Computed values

When La<sub>2</sub>Sc<sub>4</sub>Bi<sub>2</sub>S (Cm, no. 8) is calculated with r²SCAN+D3(BJ), the calculated band gap is 0.00 eV.
We ran DFT-HSE06 on Pt<sub>3</sub>Rh (Pm-3m, no. 221) (at 4 GPa) and found that its calculated band gap is 0.00 eV.
We ran PBE0 on Sr<sub>3</sub>HfTiO<sub>7</sub> (I4mm, no. 107) (+0.75% biaxial strain in the (110) plane) and found that its calculated band gap is 4.01 eV.
We ran DFT-r2SCAN on PdRu6Sn4 (P3m1) (at 9 GPa) and found that its calculated band gap is 0.00 eV.
When Y<sub>5</sub>Ag<sub>4</sub>In (P4/mmm, no. 123) is calculated with DFT-r2SCAN, the calculated band gap is 0.00 eV.
When TaReSi (Pnma, no. 62) is calculated with DFT-r2SCAN, the calculated band gap is 0.00 eV. When TaReSi (Ima2) is measured, the band gap is 0 eV (a metal, no gap).
We ran DFT-HSE06 on AgZnIrF<sub>6</sub> (P-31c, no. 163) and found that its calculated band gap is 3.56 eV.
When NaH<sub>3</sub>Se<sub>2</sub>O<sub>6</sub> (P2<sub>1</sub>/c, no. 14) (on the r2SCAN structure) is calculated with G0W0 from PBE, the calculated band gap is 7.05 eV. In experiments on it, the optical gap is 4.9 eV (single crystal, 298 K, approximate value, optical absorption edge).
When Al<sub>2</sub>S<sub>2</sub>ICl (Cm, no. 8) is calculated with DFT-HSE06, the calculated band gap is 2.77 eV.
We ran DFT-HSE06 on La<sub>4</sub>Sn<sub>2</sub>C (I4/mmm, no. 139) and found that its calculated band gap is 0.00 eV.
When LiTlO<sub>2</sub> (I4<sub>1</sub>/amd, no. 141) is calculated with DFT-r2SCAN, the calculated band gap is 0.63 eV.
We ran DFT-r2SCAN on Cu<sub>2</sub>ZnSnS<sub>4</sub> (Ama2, no. 40) (+0.8% uniaxial strain along [100]) and found that its calculated band gap is 0.00 eV.
When the (11-20) surface of CsCrTe2 (R-3m) (8.3 Å film) is calculated with HSEsol, the calculated band gap is 0.47 eV.
We ran DFT-HSE06 on W<sub>2</sub>MoSe<sub>4</sub>Te<sub>2</sub> (P-6m2, no. 187) and found that its calculated band gap is 1.19 eV.
We ran DFT-HSE06 on a configurationally random alloy of Sr<sub>1.5</sub>Ca<sub>1.5</sub>SiO (Pnma, no. 62) and found that its calculated band gap is 0.61 eV.
We ran DFT-HSE06 on Sr<sub>2</sub>Bi<sub>2</sub>O<sub>5</sub> (P2<sub>1</sub>/m, no. 11) and found that its calculated band gap is 3.21 eV.